The first ionization potential is 6.75 eV for vanadium (V), 8.44 eV for osmium (Os), 7.88 eV for cobalt (Co), 10.36 eV for sulfur (S), 5.21 eV for barium (Ba) and 9.01 eV for tellurium (Te).